Calculated properties

[revPBE+D3] γ-AlTi [P4/mmm]: energy of formation = -0.41 eV per atom [experimental value: formation enthalpy -0.377 eV per atom]
[PBEsol] BiCo4Mn4Sb3 [P-43m]: energy of formation = 0.01 eV per atom